{"formula": "rock-salt SnTe", "sg": "Fm-3m", "xc": "GGA-PBE", "atomic volume [Å3/atom]": 32.8, "measured": "volume 31.11 Å³/atom (diffraction)"}
{"formula": "lithium tantalum nitride (Li2TaN2)", "sg": "#164", "xc": "r2SCAN+rVV10, from the optical spectrum", "ħω_p (Drude) [eV]": 5.14}
{"formula": "Cl1 F7 Nb2", "sg": "#8", "xc": "r2SCAN+rVV10", "E_form [eV per atom]": -3.01}
{"formula": "Cs2AgBiCl6 double perovskite", "case": "pressure: 2 GPa", "xc": "GGA-PBEsol", "theoretical E_g [eV]": 1.50, "measured": "Cs2AgBiCl6 (cubic double perovskite, Fm-3m) at ambient pressure: band gap 2.77 eV (powder, optical absorption)"}
{"formula": "ordered BaHg0.5Cd0.5Te2", "sg": "#121", "xc": "HSE06", "E_form [eV per atom]": -1.18}
{"formula": "LiCuAs", "sg": "P4/nmm", "xc": "PBEsol with the coupling to phonons", "linear specific heat coefficient [mJ/(mol K²)]": 2.90}
{"formula": "ordered Rb0.5Na0.5MgF3", "sg": "#107", "xc": "r²SCAN", "electronic contribution to the dielectric constant": 2.00, "wavenumber of the softest optical phonon [1/cm]": -53, "ω_max(Γ) with LO–TO splitting [1/cm]": 561}
{"formula": "As1 Rh1 Se1", "sg": "#198", "xc": "HSE06", "theoretical E_g [eV]": 1.54}
{"formula": "cadmium lead selenide (CdPbSe2)", "sg": "#115", "xc": "PET-OMAD-S (machine-learned potential)", "lowest q = 0 optical phonon frequency ν_opt (minus sign if imaginary) [1/cm]": 33.59}
{"formula": "scandium nickel silicide (Sc5Ni2Si)", "sg": "#140", "case": "spin-paired calculation", "xc": "GGA-PBE", "atomic volume [Å3/atom]": 18.7}
{"formula": "Al3 B2 O20 P5", "sg": "#82", "xc": "r²SCAN", "density ρ [g/cm3]": 2.50, "energy above the convex hull of competing phases [meV atom⁻¹]": 34, "cohesive energy [eV per atom]": 5.90}
{"formula": "layered LiCoO2", "sg": "#166", "case": "(10-10)-plane biaxial strain: -3%", "xc": "HSE06", "theoretical minimum direct energy gap [eV]": 4.370}
{"formula": "I1 Sc1 Te1", "sg": "#59", "xc": "r²SCAN", "r2SCAN electronic dielectric constant": 7.74}
{"formula": "bismuth nickel rhenium oxide (BiNiReO6)", "sg": "#9", "xc": "r2SCAN+U", "largest site-resolved magnetic moment [μ_B]": 1.67, "saturation magnetic polarisation J_s [T]": 0.00, "E(lowest non-FM order) − E(FM) [meV per magnetic atom]": -5}
{"formula": "thallium manganese aluminum oxide (TlMn3AlO8)", "sg": "#160", "xc": "r2SCAN+rVV10", "remark": "the magnetic order is undecided", "largest site-resolved magnetic moment [μ_B]": 2.54, "saturation magnetic polarisation J_s [T]": 0.57, "E(lowest non-FM order) − E(FM) [meV per magnetic atom]": 0.0}
{"formula": "AlSb", "sg": "F-43m", "case": "+1.5% uniaxial strain along [001]", "xc": "GGA-PBEsol", "bulk modulus B [GPa]": 52, "measured": "unstrained AlSb (zincblende, F-43m): bulk modulus 58 GPa"}
{"formula": "nickel sulfide (Ni3S2)", "sg": "#155", "xc": "SevenNet-l3i5 (machine-learned potential)", "atomic volume [Å3/atom]": 13.4, "measured": "volume 13.60 Å³/atom (diffraction)"}
{"formula": "CaMg2As2", "sg": "P-3m1", "case": "at 4 GPa", "xc": "GGA-PBEsol", "long-wavelength index of refraction (isotropic average)": 3.024}
{"formula": "manganese oxide (Mn10O9)", "sg": "#81", "xc": "r²SCAN", "density ρ [g/cm3]": 4.75, "energy above the convex hull of competing phases [meV atom⁻¹]": 10, "cohesive energy [eV per atom]": 4.84}
{"formula": "Ti2RuC", "sg": "P63/mmc", "xc": "GGA-PBEsol", "unit cell dimension a [Å]": 2.957, "lattice constant c [Å]": 13.00, "density ρ [g/cm3]": 7.047, "mean nearest-neighbour (NN) spacing [Å]": 2.237}
{"formula": "sodium cadmium hydride (Na2CdH4)", "sg": "#11", "xc": "r²SCAN", "total magnetic moment per atom [μB per atom]": 0.00}
{"formula": "S1 Ta1 Te1", "case": "2D sheet, bilayer, parallel stacking, S over S", "xc": "r²SCAN", "density of states N(E) averaged over approximately E_F ± 0.2 eV [states/eV per atom]": 0.665}
{"formula": "rutile (TiO2)", "xc": "GGA-PBE", "⟨ε_∞⟩": 7.926, "long-wavelength index of refraction (isotropic average)": 2.815, "measured": "electronic permittivity 7.37 (rutile, weighted mean over directions), refractive index 2.616 (rutile, at 589 nm, lower of two principal indices)"}
{"formula": "europium copper arsenide (Eu2Cu4As5)", "sg": "#139", "xc": "r²SCAN", "largest site-resolved magnetic moment [μ_B]": 6.67, "saturation magnetic polarisation J_s [T]": 0.00, "magnitude of the spin polarization at the Fermi level [%]": 0.0, "E(lowest non-FM order) − E(FM) [meV per magnetic atom]": -22}
{"formula": "intermetallic AgAuSn", "sg": "#160", "xc": "GGA-PBEsol", "bulk modulus B [GPa]": 89}
{"formula": "sodium terbium oxide (NaTbO2)", "sg": "#5", "xc": "r²SCAN", "remark": "4f levels left out", "theoretical E_g [eV]": 4.55}
{"formula": "phi-AgIn2", "xc": "r²SCAN", "lowest q = 0 optical phonon frequency ν_opt (minus sign if imaginary) [1/cm]": 45.68, "basal-plane ρ_e-ph at 300 K [μΩ-cm]": 13.07, "phonon-limited resistivity along the c axis at 300 K [μΩ-cm]": 15.41, "dimensionless electron–phonon coupling λ_el-ph": 0.827, "electron MFP at 300 K [nm]": 7.536}
{"formula": "LiCuZrI6", "sg": "P3", "xc": "r2SCAN+D4", "total magnetic moment per atom [μB per atom]": 0.00}
{"formula": "hafnium niobium telluride (HfNb2Te2)", "sg": "#123", "case": "wavelength: 633, thickness: 10", "xc": "r2SCAN+rVV10, from the optical spectrum", "ħω_p (Drude) [eV]": 3.29}
{"formula": "scandium niobium hydride (ScNbH4)", "sg": "#123", "xc": "r²SCAN", "density ρ [g/cm3]": 4.73, "cohesive energy [eV per atom]": 3.81, "electronic density of states at the Fermi level N(E_F) [per eV per atom]": 0.32}
{"formula": "intermetallic La10Dy2Al3Sn", "sg": "#6", "xc": "anisotropic Eliashberg theory in r2SCAN", "anisotropic Eliashberg T_c (r2SCAN) [K]": 7.9}
{"formula": "intermetallic Nb2Re", "sg": "#139", "xc": "r²SCAN", "bulk modulus B [GPa]": 240}